1. AlAs: DFT (PBEsol) isotropically averaged linear thermal expansion coefficient (TEC) at 300 K 3.891 ×10⁻⁶ K⁻¹, average Grüneisen parameter at 300 K 0.529, molar heat capacity at constant pressure and 300 K 44.22 J/(mol K), entropy S at T = 298.15 K 55.32 J/(mol K) [experiment: linear thermal expansion coefficient 5.2 10⁻⁶/K (300 K), Grüneisen parameter 0.66 (high-temperature value, thermal expansion), heat capacity 45.8 J/(mol K) (zincblende, single crystal), standard entropy 60.2 J/(mol K) (cubic, 298 K)]
2. YCd (Pm$\bar{3}$m, cubic): PET-OMAD-S (machine-learned potential) isotropically averaged linear thermal expansion coefficient (TEC) at 300 K 14.66 ×10⁻⁶ K⁻¹, average Grüneisen parameter at 300 K 1.573, molar heat capacity at constant pressure and 300 K 49.90 J/(mol K), entropy S at T = 298.15 K 91.12 J/(mol K)
3. Pt, at p = 5 GPa: DFT (PBEsol) isotropically averaged linear thermal expansion coefficient (TEC) at 300 K 7.450 ×10⁻⁶ K⁻¹, average Grüneisen parameter at 300 K 2.498, molar heat capacity at constant pressure and 300 K 25.63 J/(mol K), entropy S at T = 298.15 K 39.83 J/(mol K) [experiment: Pt (Fm-3m) at ambient pressure: heat capacity 26.1 J/(mol K) (at STP), standard entropy 41.6 J/(mol K) (298.15 K, evaluated compilation); Pt (fcc, Fm-3m) at ambient pressure: linear thermal expansion coefficient 9 10⁻⁶/K (293 K), Grüneisen parameter 2.54]
4. B1 ZrN: DFT (PBEsol) isotropically averaged linear thermal expansion coefficient (TEC) at 300 K 6.100 ×10⁻⁶ K⁻¹, average Grüneisen parameter at 300 K 1.777, molar heat capacity at constant pressure and 300 K 39.96 J/(mol K), entropy S at T = 298.15 K 37.50 J/(mol K) [experiment: linear thermal expansion coefficient 7.03 10⁻⁶/K (293 to 953 K), heat capacity 39.6 J/(mol K) (rock salt), standard entropy 9.29 cal/(mol K) (S(298.15 K) - S(0 K))]
5. half-Heusler LuNiSb (F$\bar{4}$3m, cubic): DFT (PBEsol) isotropically averaged linear thermal expansion coefficient (TEC) at 300 K 10.25 ×10⁻⁶ K⁻¹, average Grüneisen parameter at 300 K 1.650, molar heat capacity at constant pressure and 300 K 72.69 J/(mol K), entropy S at T = 298.15 K 106.83 J/(mol K)
6. BeTe (F$\bar{4}$3m, cubic): DFT (PBEsol) isotropically averaged linear thermal expansion coefficient (TEC) at 300 K 7.366 ×10⁻⁶ K⁻¹, average Grüneisen parameter at 300 K 0.864, molar heat capacity at constant pressure and 300 K 41.30 J/(mol K), entropy S at T = 298.15 K 52.70 J/(mol K) [experiment: linear thermal expansion coefficient 7.66 10⁻⁶/K (300 K, handbook value)]
7. Na (Im-3m), at 6 GPa: PET-OMAD-S (machine-learned potential) isotropically averaged linear thermal expansion coefficient (TEC) at 300 K 23.38 ×10⁻⁶ K⁻¹, average Grüneisen parameter at 300 K 1.090, molar heat capacity at constant pressure and 300 K 24.59 J/(mol K), entropy S at T = 298.15 K 39.28 J/(mol K) [experiment: Na (Im-3m) at ambient pressure: heat capacity 28.3 J/(mol K) (298 K), standard entropy 51.21 J/(mol K) (298 K); Na (bcc, Im-3m) at ambient pressure: linear thermal expansion coefficient 70 10⁻⁶/K (298 K), Grüneisen parameter 1.2]
8. ordered PbSe$_{0.25}$S$_{0.75}$ (Pm$\bar{3}$m, cubic): DFT-LDA isotropically averaged linear thermal expansion coefficient (TEC) at 300 K 19.04 ×10⁻⁶ K⁻¹, average Grüneisen parameter at 300 K 2.313, molar heat capacity at constant pressure and 300 K 50.42 J/(mol K), entropy S at T = 298.15 K 91.42 J/(mol K)
9. LiI (Fm-3m): DFT (PBEsol) isotropically averaged linear thermal expansion coefficient (TEC) at 300 K 46.88 ×10⁻⁶ K⁻¹, average Grüneisen parameter at 300 K 2.062, molar heat capacity at constant pressure and 300 K 51.98 J/(mol K), entropy S at T = 298.15 K 83.22 J/(mol K) [experiment: linear thermal expansion coefficient 58 10⁻⁶/K (273 K), Grüneisen parameter 2.19 (NaCl structure, from thermal data), heat capacity 51 J/(mol K) (298.15 K, evaluated compilation), standard entropy 86.8 J/(mol K) (298.15 K, evaluated compilation)]
10. YIn$_{2}$Cu$_{3}$O$_{6}$ (C2/m, monoclinic): DFT (PBEsol) isotropically averaged linear thermal expansion coefficient (TEC) at 300 K 2.211 ×10⁻⁶ K⁻¹, average Grüneisen parameter at 300 K 0.339, molar heat capacity at constant pressure and 300 K 244.1 J/(mol K), entropy S at T = 298.15 K 299.8 J/(mol K)
11. rock-salt SrO (Fm$\bar{3}$m, cubic): DFT (PBEsol) isotropically averaged linear thermal expansion coefficient (TEC) at 300 K 12.83 ×10⁻⁶ K⁻¹, average Grüneisen parameter at 300 K 1.634, molar heat capacity at constant pressure and 300 K 45.78 J/(mol K), entropy S at T = 298.15 K 54.86 J/(mol K) [experiment: linear thermal expansion coefficient 13.1 10⁻⁶/K, Grüneisen parameter 1.74, heat capacity 44.8 J/(mol K) (298.15 K), standard entropy 55.5 J/(mol K) (cubic, 298 K)]
12. LaSnPb$_{2}$ (P4/mmm, tetragonal): DFT (PBEsol) isotropically averaged linear thermal expansion coefficient (TEC) at 300 K 17.32 ×10⁻⁶ K⁻¹, average Grüneisen parameter at 300 K 2.032, molar heat capacity at constant pressure and 300 K 103.44 J/(mol K), entropy S at T = 298.15 K 208.16 J/(mol K)